Simulation summary

Calculations on v_Ca[0] in orthorhombic RhCa₄ (space group No. 64) (Wyckoff site 8f, x = 0, y = 0.16, z = 0.76, Ca-rich chemical potential) with r2SCAN+rVV10 yield an unrelaxed defect formation energy of 1.82 eV and a change in net magnetic moment of 0.0 Bohr magnetons.
With DFT-r2SCAN, we obtain for orthorhombic Sn₃Pd₂Sr₃ (space group No. 63) an ε″ (interband, 0.5 eV) of 41, an ε″ (interband, 0.75 eV) of 31, an ε″ (interband, 1 eV) of 21, an ε″ (interband, 1.25 eV) of 16, an ε″ (interband, 1.5 eV) of 15 and an ε″ (interband, 2 eV) of 14.
With DFT-PBEsol, we obtain for orthorhombic Ni₂PtCo₂Mn₃ (space group No. 42) (remark: doubtful) a transverse sound velocity v_t of the polycrystalline aggregate of 3.178 km/s and a Debye temperature from elastic wave velocities of 466.8 K.
With revPBE+D3, we obtain for cubic GaMnNi₂ (space group No. 225) a formation energy per atom of -0.32 eV atom⁻¹. In the lab, it shows a formation enthalpy of -119 kJ/mol (by high-temperature direct reaction calorimetry).
Calculations on RhCo3N (space group Pm-3m) with PET-OMat-S (machine-learned potential) yield a formation energy per atom of 0.04 eV atom⁻¹.
Calculations on Ga2AlN3 (space group C222) with PET-OMat-S (machine-learned potential) yield a formation energy per atom of -0.82 eV atom⁻¹.
Calculations on tetragonal In₄BiCu (space group No. 123) with DFT-HSE06 yield a DOS near E_F (about ±0.4 eV) of 0.361 states/eV per atom and a highest Gamma-point phonon wavenumber of the calculated cell of 159.3 1/cm.
With r2SCAN+rVV10, we obtain for orthorhombic SrBi₂Ta₂O₉(100) with a cubic NdHg(100) overlayer a shortest film–substrate distance of 2.22 Å and a potential step due to the interface dipole of -2.46 eV.
With DFT-PBEsol, we obtain for tetragonal AgMgCsTe₂ (space group No. 119) a lowest zone-center optical phonon frequency (negative if imaginary) of 44.70 1/cm, a direction-averaged optical dielectric constant of 6.396 and a polarization-averaged long-wavelength refractive index of 2.529.
With DFT-r2SCAN, we obtain for orthorhombic Sn₃Au₂Ag (space group No. 62) a Fermi-level density of states g(E_F) in the presence of SOC of 0.34 per eV per atom.
Calculations on orthorhombic BiSnNb (space group No. 70) with DFT-r2SCAN yield a λ_dip (reflectance) of 520 nm and a reflectance at the dip minimum of 53 %.
With r2SCAN+U, we obtain for tetragonal W₂Gd₂O₇ (space group No. 88) a total magnetic moment per atom of 1.64 Bohr magnetons per atom.
Calculations on orthorhombic Nb₂AgO₆ (space group No. 71) with DFT-r2SCAN yield an average volume per atom of 12.7 Å³ per atom.
With DFT-HSE06, we obtain for orthorhombic calcium pyrotantalate (space group No. 63) a calculated E_gap of 4.43 eV.
Calculations on cubic InCuAgMg (space group No. 216) with DFT-PBEsol yield a formation energy per atom of -0.11 eV atom⁻¹.
Calculations on triclinic C₁₄H₁₄O₅ (space group No. 2) with r2SCAN+rVV10 yield a hull distance of 214 meV per atom, a cohesion energy of 5.00 eV atom⁻¹ and a crystal density of 1.54 g/cc.
With DFT-HSE06, we obtain for Oᵢ[0] in cubic In₂Zn (space group No. 225) (simulation box of 24 atoms) (remark: doubtful) a DOS near E_F (about ±0.4 eV) of 0.289 states/eV per atom.
Calculations on orthorhombic Zn₈Mg₃La₃ (space group No. 71) with DFT-r2SCAN yield a ħω_p of 3.01 eV, a Fermi velocity v_F (rms) of 3.44 ×10⁵ m/s, a λ × ρ_0 of 21.8 ×10⁻¹⁶ Ω m², a smallest principal plasma frequency of 2.43 eV, a largest principal plasma frequency of 3.82 eV and a ρλ product along the best axis of 14.0 ×10⁻¹⁶ Ω m².
Calculations on corundum-type Ta₂Mg₄O₉ with DFT-r2SCAN yield an average Bader volume of Mg of 4.7 Å^3, an average Bader volume of Ta of 9.2 Å^3 and an average Bader volume of O of 13.8 Å^3.
Calculations on the (114) surface of orthorhombic Y₃Ge₄ (space group No. 63) with r2SCAN+rVV10 yield an E_vac − E_F of 3.63 eV.
Calculations on tetragonal AgAuLa (space group No. 107) with DFT-PBEsol yield a calculated E_gap of 0.00 eV.
With r2SCAN+rVV10, we obtain for KTl2TaSe4 (space group I-42m) a m_h* (ab plane) of 0.50 m0 and a m_h* (∥ c) of 1.3 m0.
With r2SCAN+rVV10 shifted to the HSE06 gap, we obtain for trigonal Sn₃I₄Br₂ (space group No. 164) a n_∞ of 2.51, a high-frequency dielectric constant ε_∞ of 6.31, a 589 nm refractive index of 2.75, an optical birefringence (λ → ∞) of 0.071, a Δn(589 nm) of 0.083 and an absorption threshold for vertical transitions at α = 1 μm⁻¹ of 2.63 eV.
Calculations on orthorhombic germanium ditelluride (space group No. 72) with r2SCAN+rVV10 yield a solar absorptivity of the opaque material of 67 %, a luminous transmittance T_lum for a 10 nm thin film of 43 %, a width of the energy range where the principal components of Re ε differ in sign of 0.00 eV and a mean imaginary dielectric constant ε₂ due to interband transitions at wavelengths of 800 to 2500 nm of 4.1.
Calculations on the (111) surface of cubic HfCu₃Te₄ (space group No. 215) with DFT-r2SCAN yield a γ_surf of 0.48 J m⁻².
With DFT-r2SCAN, we obtain for cubic InPd₆Y₁₂ (space group No. 204) an unscreened Drude plasma energy of 1.32 eV, a lowest bulk plasmon energy of 11.91 eV, a negative of the ratio of the real to the imaginary part of the permittivity at 633 nm of 0.17, a solar absorptivity of the opaque material of 43 %, a luminous transmittance T_lum for a 10 nm thin film of 29 % and a mean imaginary dielectric constant ε₂ due to interband transitions at wavelengths of 800 to 2500 nm of 39.
Calculations on tetragonal GaZn₂NaO₄ (space group No. 121) ((110) in-plane biaxial strain of +1%) with DFT-PBEsol yield an average volume per atom of 12.4 Å³ per atom.
Calculations on tetragonal RuAl₂O₆ (space group No. 136) with DFT-r2SCAN yield an incompressibility of 234 GPa.
Calculations on monoclinic V₂NaCs₃Cl₉ (space group No. 12) with r2SCAN+U+rVV10 yield an electron effective mass at 18° from [101] of 9.8 m0.
Calculations on monoclinic Tc₂CoBa₃O₉ (space group No. 12) with DFT-HSE06 yield a calculated E_gap of 1.21 eV.
With DFT-HSE06, we obtain for monoclinic CuAc₂P₂O (space group No. 12) a calculated E_gap of 0.47 eV.
Calculations on CrPd3Pt4 (space group I4/mmm) with r2SCAN + SOC yield a Cr orbital moment for magnetization along the c axis of 0.074 Bohr magnetons and an orbital moment per Cr atom (M ∥ a) of 0.124 Bohr magnetons.